Computed values

(010)-oriented HgK$_{2}$Te$_{2}$ surface (C2/m), 3.5 Å thick film by HISS → theoretical min. direct gap 2.895 eV
2H-CuO$_{2}$Sc, uniaxially strained by -2% along [0001] by HSE06 hybrid DFT → theoretical min. direct gap 3.740 eV; vs expt.: unstrained CuO2Sc (3-layer polytype, R-3m): optical gap 3.88 eV (powder, UV-vis absorption spectra)
Be2Cd2STe3 (Pmm2) by DFT (PBEsol) → theoretical min. direct gap 1.101 eV
beta-cristobalite-type GeO$_{2}$ (I$\bar{4}$2d) by HSE06 hybrid DFT → theoretical min. direct gap 5.935 eV; vs expt.: GeO2 (rutile, P42/mnm): band gap 4.68 eV (10 K, optical absorption)
CoH$_{6}$NaZn (P312) by r2SCAN meta-GGA → theoretical min. direct gap 2.082 eV
N$_{6}$Sc$_{5}$Y (P4/mmm) by PBEsol0 → theoretical min. direct gap 1.540 eV
BaO$_{6}$SrTi$_{2}$ (Cm) by HSEsol → theoretical min. direct gap 3.667 eV; vs expt.: BaO6SrTi2 (alloy, Pm-3m): smallest direct gap 3.96 eV (film, optical transmittance)
Pb$_{5}$Se$_{6}$Zn (C2/m), uniaxially strained by +3% along [001] by evGW0@PBEsol → theoretical min. direct gap 0.910 eV